Within r²SCAN, ZrSc3O in Cm, no. 8 is found to have a mean Bader basin volume V_Bader of Sc of 15.2 Å³, a mean Bader basin volume V_Bader of Zr of 38.7 Å³ and a mean Bader basin volume V_Bader of O of 11.8 Å³.
Cl substituting for O (next to 1 Ru) in layered perovskite Sr2RuO4 in I4/mmm (1 in 20) was studied in N12, where its density of states within about 0.4 eV of the Fermi energy equals 0.500 states/eV per atom.
SrCeO3 in R3c was studied in r²SCAN, where its K0 equals 115 GPa. When SrCeO3 (orthorhombic perovskite) is measured, the bulk modulus is 110.1 GPa (second-order Birch-Murnaghan fit, high-pressure powder diffraction).
Within B3LYP, Ta4AlC3 in P63/mmc is found to have a G (polycrystalline average) of 147 GPa, a Young's modulus (isotropic average) of 365 GPa, an isotropic Poisson's ratio of 0.243, a single-crystal elastic constant C11 of 436 GPa, a single-crystal elastic constant C12 of 157 GPa and a single-crystal elastic constant C13 of 149 GPa. Experiment gives Ta4AlC3 (P63/mmc) a shear modulus of 132 GPa (β, 413 MAX phase), a Young's modulus of 324 GPa and a Poisson's ratio of 0.23 (β).
Within r²SCAN+rVV10, RuTl3Cl7 in Cm, no. 8 is found to have a largest spin magnetic moment in an atom-centered sphere of 1.19 μ_B.
Within r²SCAN+rVV10, Pu2NpRb2Se6 in C2/m, no. 12 is found to have a hull distance of 9 meV per atom, an atomization energy per atom of 4.51 eV per atom, a mass density of 6.10 g/cm3 and a spin-orbit-corrected formation energy per atom of -1.734 eV per atom.
Mobile holes (h⁺) in MgBa2B6O12 in R-3, no. 148 was studied in HSE06 + spin-orbit coupling, where its Seebeck coefficient S at T = 300 K and doping concentration 1e+18 cm⁻³ equals 729 μV K⁻¹, its Seebeck coefficient S at T = 300 K and doping concentration 1e+19 cm⁻³ equals 530 μV K⁻¹, its Seebeck coefficient S at T = 300 K and doping concentration 1e+20 cm⁻³ equals 331 μV K⁻¹ and its Seebeck coefficient S at T = 300 K and doping concentration 1e+21 cm⁻³ equals 129 μV K⁻¹.
Nb3TeI7 in P3m1 (+0.8% uniaxial strain along [11-20]) was studied in r²SCAN+D3(BJ), where its strain energy equals 0.457 meV per atom and its uniaxial stress (tension positive) equals 0.625 GPa.
Within r²SCAN + spin-orbit coupling, CuYS2 in P-42_1m, no. 113 is found to have a band gap Eg including spin-orbit coupling (r2SCAN) of 1.45 eV.
orthorhombic V2O5 in Pmmn, no. 59 (calculated at 300 K) was studied in r²SCAN+rVV10, where its ω at 50% κph accumulation equals 92 cm-1 and its ω at 90% κph accumulation equals 367 cm-1.
trigonal Si3N4 (10-10) on a double perovskite Ca3WO6 (010) substrate was studied in r²SCAN+rVV10 with HSE06 band edges, where its valence band offset ΔEv (positive if lower in Ca3WO6) equals 2.27 eV and its conduction band offset ΔEc (positive if lower in Ca3WO6) equals 3.80 eV.
Within GGA-PBEsol, Sn2AgNi in P2_1/m, no. 11 (-1.5% [010] uniaxial strain) is found to have a density of states within about 0.2 eV of the Fermi energy of 0.378 states/eV per atom, a strain energy of 0.113 meV per atom and a uniaxial stress (tension positive) of -0.255 GPa.